Calculated properties

We ran r2SCAN+rVV10 on CdCN3H6Br3 [C2/c] and found that its average partial charge on cadmium by Bader partitioning is 1.05 e, its average partial charge on carbon by Bader partitioning is 1.88 e, its average partial charge on nitrogen by Bader partitioning is -1.31 e, its average partial charge on hydrogen by Bader partitioning is 0.47 e and its average partial charge on bromine by Bader partitioning is -0.62 e.
We ran r2SCAN on Y3Cu4B4C3 [I4/mmm] and found that its shortest B–C bond length is 1.45 Å, its shortest Cu–B bond length is 2.18 Å and its shortest Y–C bond length is 2.43 Å.
We ran HSE06 on the F_O-V_Al associate in rhombohedral perovskite LaAlO3 (remark: the host may rearrange around F_O–v_Al(0); a level of F_O–v_Al may be missing) and found that its binding energy (positive means attraction) for neutral defects is 5.25 eV.
When Ta4SiC2 [Cmcm] is calculated with r2SCAN, the second-order elastic constant C11 is 416 GPa, the second-order elastic constant C12 is 195 GPa, the second-order elastic constant C13 is 183 GPa, the second-order elastic constant C22 is 354 GPa, the second-order elastic constant C23 is 222 GPa and the second-order elastic constant C33 is 420 GPa.
When Rb4GeSiS6 [Cm] is calculated with r2SCAN+rVV10, the germanium electric field gradient (Vzz) is -9.41 ×10²¹ V/m², the EFG asymmetry parameter η at the Ge site is 0.72, the Ge quadrupolar coupling constant CQ (absolute value) is 44.6 MHz, the highest pure quadrupole resonance frequency of germanium is 7.11 MHz, the silicon electric field gradient (Vzz) is -3.61 ×10²¹ V/m² and the EFG asymmetry parameter η at the Si site is 0.80.
We ran r2SCAN on ZrNb7 [R-3m] and found that its work of adhesion Wad on Ru(0001) (r2SCAN) is 4.74 J/m2, its interface energy γ_int with the (0001) face of ruthenium from r²SCAN is 0.13 J/m2 and its ratio of work of adhesion to work of cohesion for the interface with Ru(0001) (DFT-r2SCAN) is 0.843.
We ran PBEsol on TaOsC [P3] and found that its mass per unit volume is 17.30 g/cm^3, its decomposition energy (negative if stable) is 145 meV per atom and its electronic DOS g(EF) is 0.43 per eV per atom.
We ran HSE06 on the La5Si3N9(001) surface [Cmce] (terminated by half a plane of La2N4 over Si, from the bulk band edges) and found that its surface ionization potential is 4.51 eV.
We ran r2SCAN on LaThNi2 [P2_1/m] and found that its σ_abs/V for a small spherical nanoparticle in water at λ = 400–700 nm is 15 μm²/μm³ and its σ_abs/V for a small spherical nanoparticle in water at λ = 700–1350 nm is 4.9 μm²/μm³.
When Ca2WN3 [P-1] (T/K = 300) is calculated with r2SCAN, the median mean free path Λ of thermal energy carriers is 19 nm, the median vg of heat-carrying phonons is 2.7 km/s and the median relaxation time τ of the heat carriers is 6.1 ps.
We ran r2SCAN+rVV10 on Ho6CoTe2 [P-62m] and found that its absolute local spin moment on Co with SOC included and 4f moments omitted is 0.76 μB and its total spin moment without the 4f contribution (with SOC) is 1.72 μB per formula unit.
We ran r2SCAN on NaCoF6 [R-3] (at the lattice parameters of NaIrF6) and found that its lowest zone-center optical phonon frequency (negative if imaginary) is 45.75 cm-1.
We ran r2SCAN on La6Ir3Au2 [C2/m] and found that its DOS at EF is 0.53 per eV per atom.
We ran PBEsol on InScN2 [P3m1] and found that its volume per atom is 13.9 Å³/atom.
When ScW2 [Fd-3m] is calculated with r2SCAN, the E_form is 0.09 eV atom⁻¹.
When CoPd [Pm-3m] (at the lattice parameters of CoNi) is calculated with WC, the density of states within about 0.2 eV of the Fermi energy is 1.623 states/eV per atom, the Fermi-surface average of vF is 2.792 10⁵ m/s, the spin polarization ratio near the Fermi energy is -49.83 % and the maximum site-projected spin moment is 1.556 μB. In experiments on unstrained CoPd (alloy, Fm-3m), the ordered moment is 2 μB (for Co, neutron diffuse scattering).